InVF3 [Pm-3m] was studied in r²SCAN+U, where its volume equals 14.7 Å³ per atom.
Ag₂HgSnS₃Se [Cm] was studied in vdW-DF3-opt1, where its volume equals 25.0 Å³ per atom.
Within r²SCAN, Y₃NiPd [C2/m] is found to have a volume of 23.8 Å³ per atom.
ZrNb₃C₄ [Pm3̄m] was studied in SCAN+rVV10, where its volume equals 11.6 Å³ per atom.
Ba3Ga4Sn4 [Immm] was studied in r²SCAN, where its volume equals 29.8 Å³ per atom.
Within PBEsol, ZnPb₃Se₂Te₂ [R3m] is found to have a volume of 28.2 Å³ per atom.
Within r²SCAN+rVV10, CsRbAs₂S₄ [C2] is found to have a volume of 32.3 Å³ per atom.
Within r²SCAN, Rb₂RhO₄ [C2/m] is found to have a volume of 20.0 Å³ per atom.
Within r²SCAN, Y₄ThPd₁₅ [P4/mmm] is found to have a volume of 17.4 Å³ per atom.
Al₃Te₂ [R3̄m] was studied in BEEF-vdW, where its volume equals 24.8 Å³ per atom.
Within r²SCAN, rock-salt MoC is found to have a volume of 10.4 Å³ per atom.
Within SevenNet-0 (machine-learned potential), Zn2HfSe4 [I-42m] is found to have a volume of 27.1 Å³ per atom.
NiRhF₆ [R3̄] (-2.4% biaxial strain in the (0001) plane) was studied in r²SCAN, where its volume equals 11.4 Å³ per atom.
V₃Mo₇ [C2/m] was studied in r²SCAN, where its volume equals 14.9 Å³ per atom.
Within HSE06, LaSn [P2₁/m] is found to have a volume of 31.9 Å³ per atom.
Within r²SCAN+D4, AlNO4 [I-4] is found to have a volume of 10.7 Å³ per atom.
In experiments on Rb2O (Fm-3m) at ambient pressure, the volume is 25.52 Å³/atom (diffraction). Within WC, antifluorite Rb2O [Fm-3m] (at 2 GPa) is found to have a volume of 23.4 Å³ per atom.
SrPdAu₄ [P6̄m2] was studied in vdW-DF-cx, where its volume equals 20.7 Å³ per atom.
NaFeO₆Cl [P312] was studied in PBEsol, where its volume equals 11.0 Å³ per atom.
Within r²SCAN, Ga2Al3P2Sb3 [R3m] (at 1.5 GPa) is found to have a volume of 24.9 Å³ per atom.
Within optB88-vdW, COTe [R3m] is found to have a volume of 26.8 Å³ per atom.
Within r²SCAN+SOC, Mo₃Cu [P2/m] is found to have a volume of 14.8 Å³ per atom.
CdSnZn2Te4 [I-4] (+0.75% uniaxial strain along [001]) was studied in vdW-DF2, where its volume equals 38.3 Å³ per atom.
HfZr₂SiO₈ [I4̄2m] (at 20 GPa) was studied in r²SCAN, where its volume equals 9.9 Å³ per atom.